Calculations on AgTlS2 (I-4m2) with GGA-PBEsol yield a heat of formation of 0.08 eV atom⁻¹.
With r2SCAN+rVV10, we obtain for Hg2GeSe (P-3m1) a heat of formation of -0.08 eV atom⁻¹.
Calculations on InAsO4 (Cmcm) with r2SCANh yield a heat of formation of -1.60 eV atom⁻¹. Experimentally, InAsO4 (phase not stated) has a formation enthalpy of -233.8 kcal/mol (298 K).
Calculations on BeGeN2 (Pm) with HSE yield a heat of formation of -0.69 eV atom⁻¹.
With GGA-PBEsol, we obtain for CaIr2SiP (I4mm) a heat of formation of -0.94 eV atom⁻¹.
Calculations on CrBr2 (P21/c) with r2SCAN+rVV10 yield a heat of formation of -0.97 eV atom⁻¹. As measured, CrBr2 (monoclinic, C2/m) has a formation enthalpy of -72.2 kcal/mol (298 K).
With r²SCAN, we obtain for Zn2Te3O8 (C2/c) a heat of formation of -1.28 eV atom⁻¹. Experimentally, it has a formation enthalpy of -1722 kJ/mol, or -1.373 eV/atom (powder, 298.15 K, acid-solution calorimetry in 5 N HCl).
With GGA-PBE, we obtain for SmMgZn4 (F-43m) a heat of formation of -0.23 eV atom⁻¹.
With r²SCAN, we obtain for HfGe (Cmcm) a heat of formation of -0.68 eV atom⁻¹.
With r²SCAN, we obtain for SrMnO3 (C2221) a heat of formation of -2.63 eV atom⁻¹.
Calculations on Ca2MnWO6 (P21/c) with HSE yield a heat of formation of -2.62 eV atom⁻¹.
Calculations on FeCoNiP (I-4) with r²SCAN yield a heat of formation of -0.35 eV atom⁻¹.
Calculations on Li8SeS3 (Pm-3m) with PET-OMAD-S (machine-learned potential) yield a heat of formation of -1.33 eV atom⁻¹.
Calculations on KMo2ReTe3 (P2_1/m) with r2SCAN+rVV10 yield a heat of formation of -0.44 eV atom⁻¹.
With r²SCAN, we obtain for Lu5Os3Ir8B2 (Amm2) a heat of formation of -0.73 eV atom⁻¹.
Calculations on Sr3VN3 (P6_3/m) with GGA-PBEsol yield a heat of formation of -0.98 eV atom⁻¹.
Calculations on Au2InSn (P-6m2) with r²SCAN yield a heat of formation of -0.22 eV atom⁻¹.
With vdW-DF-cx, we obtain for HfTaCu2 (P-6m2) (remark: doubtful: it includes the strain energy of another functional's geometry) a heat of formation of 0.25 eV atom⁻¹.
With r²SCAN, we obtain for LuReB4 (Cmmm) a heat of formation of -0.64 eV atom⁻¹.
With r²SCAN, we obtain for CsInS2 (I-42d) a heat of formation of -1.14 eV atom⁻¹.
Calculations on Mg2CdZnO4 (P3m1) (ordered P3m1 structure with 10% unlike-atom pairs) with MACE-MPA-0+D3(BJ) (machine-learned potential) yield a heat of formation of -2.07 eV atom⁻¹.
With GGA-PBEsol, we obtain for Ni3Hf2S2 (R-3m) a heat of formation of -0.61 eV atom⁻¹.
With r2SCAN+rVV10, we obtain for SrTe2 (P4/nmm) a heat of formation of -1.22 eV atom⁻¹.
With r2SCAN+rVV10, we obtain for ThUO2N2 (R-3m) a heat of formation of -2.82 eV atom⁻¹.